Al1 Cu2 Ti1 in Fm-3m, no. 225, at 16 GPa
functional: PBEsol
length of lattice vector a: 5.786 Å
theoretical density: 6.925 g/cm3
mean nearest-neighbour distance: 2.505 Å
shortest bond length from Cu to its first coordination sphere: 2.505 Å
maximum distance from Cu to its first-shell neighbors: 2.505 Å
volume strain ε_V: -8.514 %
expt.: Al1 Cu2 Ti1 (Fm-3m) at ambient pressure: a = 6.024 Å (diffraction)

Nb1 Zr5 in P-62m, no. 189
functional: r2SCAN
formation energy per atom: 0.11 eV/atom

wurtzite BeO
functional: r2SCAN
theoretical density: 3.03 g/cm3
signed distance to the hull of all other phases (positive above): -2964 meV atom⁻¹
crystal binding energy relative to isolated atoms: 6.30 eV/atom
expt.: density = 3000 kg/m³ (300 K), cohesive energy = 281 kcal/mol

Cu1 K1 Na2 O2 in I4mm, no. 107, at 4 GPa
functional: LDA
remark: doubtful
directionally averaged hole effective mass (harmonic mean): 2.266 m_0

BaPt2Sb2 in C2/m
functional: r2SCAN, from the optical spectrum
Drude plasma energy ħω_p: 4.08 eV

Al7 Li1 N10 Si2 in P2₁, no. 4
functional: G0W0 from r2SCAN, before the exciton
one-shot GW bandgap before subtracting the exciton binding energy: 6.20 eV

Cu1 Ge1 In1 Se4 in I-4, no. 82
functional: r2SCAN+rVV10
conduction-band effective mass: 0.14 m_0

HfSTe, sheet, +2% biaxial strain in its plane
functional: MS2
remark: doubtful
electron affinity: 4.70 eV